Computed values

Compound; Symmetry; Method; Remark; Result; experimental value
Tl₂Ba₂CaCu₂O₈; I4/mmm, no. 139; r²SCAN; -; "longitudinal acoustic velocity (v_L) 4.67 km s⁻¹; transverse sound velocity 2.60 km s⁻¹; Debye temperature 350 K"; Debye temperature 254 K
hcp Tl; -; OFR2; -; "longitudinal acoustic velocity (v_L) 1.92 km s⁻¹; transverse sound velocity 0.726 km s⁻¹; Debye temperature 77.7 K"; longitudinal speed of sound 1630 m/s (hcp), transverse speed of sound 480 m/s, or 0.48 km/s, Debye temperature 78 K (low-temperature value)
amorphous Al61Mg17B14Si8 oxynitride with 12% N; -; r2SCAN+rVV10; a learned potential made the glass; "longitudinal sound speed c_L 7.58 km s⁻¹; transverse sound velocity 4.22 km s⁻¹"; -
a-Si₁₅.₅Al₁₁.₅Mg₁₀.₂B₇.₁O₂₉.₆N₂₆.₂; -; r2SCAN+rVV10; a learned potential made the glass; "longitudinal sound speed c_L 8.09 km s⁻¹; transverse sound velocity 4.56 km s⁻¹"; -
silicon boron magnesium oxynitride glass (B/(Si+B+Mg) = 0.13, Mg/(Si+B+Mg) = 0.08, N/(N+O) = 0.59); -; r2SCAN+rVV10; a learned potential made the glass; "longitudinal sound speed c_L 8.49 km s⁻¹; transverse sound velocity 4.88 km s⁻¹"; -
α-Al₂O₃; R3̄c, no. 167; revPBE+D3; -; "longitudinal acoustic velocity (v_L) 10.6 km s⁻¹; transverse sound velocity 6.26 km s⁻¹; Debye temperature 1007 K"; longitudinal speed of sound 10.85 km/s (Voigt-Reuss-Hill average of measured elastic constants), transverse speed of sound 6.37 km/s (at room temperature, by ultrasonic interferometry, on a polycrystal), Debye temperature 1029 K (corundum, polycrystal, 298 K, from elastic constants)
AlB2-type MgB₂; P6/mmm, no. 191; GGA-PBE; -; "longitudinal acoustic velocity (v_L) 10.8 km s⁻¹; transverse sound velocity 6.69 km s⁻¹; Debye temperature 1005 K"; Debye temperature 750 K (AlB2 type, calorimetric, specific heat)
HfRh3; Pm-3m; RPBE; -; "longitudinal acoustic velocity (v_L) 5.21 km s⁻¹; transverse sound velocity 2.90 km s⁻¹; Debye temperature 382 K"; Debye temperature 400 K (calorimetric, annealed 3 h at 1700 C)
EuZn₂P₂; P3̄m1, no. 164; LAK; -; "longitudinal acoustic velocity (v_L) 4.90 km s⁻¹; transverse sound velocity 2.92 km s⁻¹; Debye temperature 350 K"; -